First-principles data

PBEsol, for the best-conducting or the mean polarisation run on Ba-Mg-Al compound BaMg2Al3 (P6/mmm), wavelength: 250, thickness: 10 (remark: above a zero of ε1 at 1.26 eV that is too damped to count) finished: energy of the first plasmon for the polarisation of highest conductivity or averaged over polarisations = 11.04 eV
PBE run on KCaP (potassium calcium phosphide) (P4/nmm) finished: theoretical density = 1.92 g/cc, formation energy ΔEcp relative to the most competing phases = -58 meV per atom, cohesive energy Ec = 2.90 eV/atom
r2SCAN+rVV10 run on beta-zirconium chloronitride finished: theoretical density = 4.50 g/cc, formation energy ΔEcp relative to the most competing phases = -194 meV per atom, cohesive energy Ec = 6.22 eV/atom
r²SCAN run on Ba3Te2O9 (P63/mmc) finished: high-frequency relative permittivity = 3.58, wavenumber of the lowest optical phonon at the Γ point = 51 cm^-1, highest optical phonon frequency for q → 0 including the nonanalytic term = 765 cm^-1, average frequency ω_avg of the polar lattice vibrations = 108 cm^-1
r2SCAN+U run on melanostibite (Mn2FeSbO6) finished: theoretical VBM–CBM gap = 2.15 eV
r2SCAN+U run on Ca2HfMoO6 (calcium hafnium molybdenum oxide) (P21/c) finished: theoretical density = 6.05 g/cc, formation energy ΔEcp relative to the most competing phases = 10 meV per atom
PW91 run on ScGaAlN3 (scandium gallium aluminum nitride) (P3m1) finished: electron band mass = 0.48 mₑ
PBE0 run on KBiF6 (Fm-3m) finished: theoretical min. direct gap = 6.65 eV, theoretical density = 2.98 g/cc
r2SCAN+U fit to orders run on CsCoF3 (cesium cobalt fluoride) (P63/mmc), transition: Curie finished: θCW (fit to energies of magnetic configurations) = 25 K; vs observed: CsCoF3 (R-3m): Curie-Weiss temperature = -60 K
HSE06 run on ordered BeTe0.5Se0.5 (P-4m2) finished: theoretical min. direct gap = 2.60 eV
r2SCAN+D4 run on LiCd2Te2F13 (P1) finished: energy barrier for interlayer sliding = 12.24 meV/Å², barrier height for layer gliding (at the higher-barrier gap where there are two) = 12.24 meV/Å²
HSE06@PBE run on Ca2ZnN2 (calcium zinc nitride) (I4/mmm) finished: theoretical VBM–CBM gap = 1.82 eV; vs observed: optical gap = 1.6 eV (roughly, an indirect gap, at 300 K, by diffuse reflectance, on a polycrystal)
PBE run on Ti5NbSb2 (titanium niobium antimonide) (P-4m2) finished: rigidity modulus = 20 GPa, Young's modulus (Y) = 57 GPa
PBEsol run on HfWVC2 (hafnium tungsten vanadium carbide) (R3m) finished: lowest Γ-point phonon frequency excluding acoustic modes (imaginary reported as negative) = 102.2 cm^-1, ρph(300 K) in the ab plane = 20.58 μΩ·cm, c-axis resistivity due to electron-phonon scattering at 300 K = 19.71 μΩ·cm, λ = 0.341, mean free path of electrons at 300 K = 8.092 nm
rev-vdW-DF2 run on ordered AlSe0.5S0.5 (R3m) (remark: without LO-TO splitting) finished: maximum zone-center phonon frequency (no LO-TO splitting) = 467 cm^-1
r²SCAN run on Ir-Zn-Sn compound Ir2ZnSn2 (P-3m1) finished: enthalpy of formation = -0.23 eV/atom
GFN1-xTB (tight binding) run on tungsten(IV) selenide, 2D form, biaxially strained in plane by -0.5% finished: theoretical VBM–CBM gap = 2.12 eV
HSE06 run on lanthanum tantalum oxynitride (I212121) finished: theoretical VBM–CBM gap = 1.84 eV; vs observed: LaTaON2 (perovskite): optical gap = 2.0 eV (powder, from absorption onset wavelength, diffuse reflectance)
r2SCAN+rVV10 run on DyCrB4 (dysprosium chromium boride) (Pbam) finished: enthalpy of formation = -0.74 eV/atom
r²SCAN run on LaCuSi (lanthanum copper silicide) (P63/mmc) finished: resistivity ρ at 300 K = 48.7 μΩ·cm
AM05 run on TaVN (tantalum vanadium nitride) (P3m1) finished: electronic density of states near the Fermi level (within about 0.2 eV) = 0.460 states/eV per atom, average Fermi velocity = 4.802 10⁵ m/s
r²SCAN run on Li-Mg-Pd-Sn compound LiMgPdSn (F-43m) finished: electronic density of states near the Fermi level (within about 0.2 eV) = 0.259 states/eV per atom, average Fermi velocity = 10.14 10⁵ m/s
a learned potential, on a structure that it relaxed and DFT didn't run on Mo2Ni3Si Laves phase, partner: Ru(0001) finished: MLIP work of adhesion Wad with Ru(0001) (MLIP-relaxed structure, no DFT relaxation) = 5.49 J/m², Wad/W_coh with Ru(0001) (MLIP energies and geometry, not DFT-relaxed) = 0.84
PBEsol run on Pt-Ag compound PtAg (R-3m), using the PtCu cell parameters finished: bulk resistivity × MFP, basal plane = 6.631 10⁻¹⁶ Ω m², ρλ figure of merit for c-axis transport = 15.93 10⁻¹⁶ Ω m²